We ran LDA on a Se_{I} center (next to 1 Li and 2 Sc) in lithium scandium iodide LiScI4 in C2/m, no. 12 (1 out of 24) and found that its theoretical maximum gap around the Fermi energy is 1.253 eV and its theoretical energy of the lowest unoccupied state relative to the highest occupied state is 0.000 eV.
We ran HSE06 on a Sn_{Al} center in AlGa3BAs5 in Imm2, no. 44 (1 out of 5) (remark: doubtful: the k-mesh, or the interpolation on it, may be too coarse) and found that its theoretical maximum gap around the Fermi energy is 1.129 eV.
We ran B1WC on Ga3In5Se7S in P1, no. 1 and found that its theoretical maximum gap around the Fermi energy is 1.348 eV and its theoretical energy of the lowest unoccupied state relative to the highest occupied state is 1.348 eV.
We ran PBEsol on Al5GaN5P in Cm, no. 8 and found that its theoretical maximum gap around the Fermi energy is 0.503 eV and its theoretical energy of the lowest unoccupied state relative to the highest occupied state is 0.503 eV.
When a neutral V_{H} center in CdCaPH in P63mc, no. 186 (periodic cell with 32 atoms) is calculated with HSE06, the theoretical maximum gap around the Fermi energy is 0.415 eV, the theoretical energy of the lowest unoccupied state relative to the highest occupied state is 0.347 eV, the net μ_spin per cell is 1 μ_B and the largest local magnetic moment (spin contribution) is 0.114 μ_B.
As measured, BaTa2O6 (orthorhombic) has a band gap of 4.1 eV. We ran HSE06 on the barium tantalum oxide BaTa2O6 in P-31m, no. 162 and found that its theoretical maximum gap around the Fermi energy is 5.923 eV and its theoretical energy of the lowest unoccupied state relative to the highest occupied state is 5.923 eV.
Experiment gives undoped NbYO4 (monoclinic fergusonite, C2/c) a band gap of 4.56 eV (powder, 300 K, diffuse reflectance). When a Mn_{Nb} center in monoclinic NbYO4 (1 out of 4) is calculated with PBEsol, the theoretical maximum gap around the Fermi energy is 1.045 eV and the theoretical energy of the lowest unoccupied state relative to the highest occupied state is 1.045 eV.
When the niobium nickel antimonide Nb3Ni5Sb5 in C2, no. 5 is calculated with PBEsol (remark: doubtful: it relaxed to a cell whose proportions differ from the given one's by over 8%), the theoretical maximum gap around the Fermi energy is 0.433 eV and the theoretical energy of the lowest unoccupied state relative to the highest occupied state is 0.433 eV.
When a Cd_{In} center (site 3 of 3) in Ga3In3Se5Te in P3m1, no. 156 (1 out of 9) is calculated with HSE06+D3(BJ), the theoretical maximum gap around the Fermi energy is 0.715 eV and the theoretical energy of the lowest unoccupied state relative to the highest occupied state is 0.000 eV.
We ran HSE06 on a neutral V_{Ga} center (site 1 of 6) in Ga6P3As2Sb in Pmm2, no. 25 (periodic cell with 24 atoms) and found that its theoretical maximum gap around the Fermi energy is 0.857 eV and its theoretical energy of the lowest unoccupied state relative to the highest occupied state is 0.000 eV.
Experiment gives CoGeO3 (C2/c) an ordered moment of 2.86 μB (single crystal, for Co, 3 K, single-crystal neutron diffraction). We ran HSE06 on clinopyroxene CoGeO3 and found that its theoretical maximum gap around the Fermi energy is 2.752 eV, its theoretical energy of the lowest unoccupied state relative to the highest occupied state is 2.752 eV and its largest local magnetic moment (spin contribution) is 2.702 μ_B.
We ran HSE06 on the barium uranium zinc oxide Ba2UZnO6 in Fm-3m, no. 225 and found that its theoretical maximum gap around the Fermi energy is 3.733 eV and its theoretical energy of the lowest unoccupied state relative to the highest occupied state is 3.733 eV.
When a Cl_{Se} center (site 1 of 4) in YPSe4 in P-1, no. 2 (1 out of 16) is calculated with revPBE0, the theoretical maximum gap around the Fermi energy is 1.974 eV, the theoretical energy of the lowest unoccupied state relative to the highest occupied state is 1.974 eV, the net μ_spin per cell is 1 μ_B and the largest local magnetic moment (spin contribution) is 0.238 μ_B.
When As substituting for S in Y2S2Se in Immm (1 in 14) is calculated with r²SCAN+D3(BJ)-ATM, the theoretical maximum gap around the Fermi energy is 1.094 eV and the theoretical energy of the lowest unoccupied state relative to the highest occupied state is 0.529 eV.
When Br substituting for S (site 3 of 5) in Zr2Sn3S5Se5 in P3m1 (1 in 15) is calculated with HSE06+D3(BJ) (remark: doubtful), the theoretical maximum gap around the Fermi energy is 0.791 eV, the net μ_spin per cell is 0.500 μ_B and the largest local magnetic moment (spin contribution) is 0.099 μ_B.
Experimentally, undoped SnCdCu2Se4 (tetragonal, I-42m) has a band gap of 0.96 eV. When a Ca_{Cu} center in stannite SnCdCu2Se4 in I-42m, no. 121 (1 out of 8) is calculated with r²SCAN+rVV10, the theoretical maximum gap around the Fermi energy is 0.502 eV and the theoretical energy of the lowest unoccupied state relative to the highest occupied state is 0.000 eV.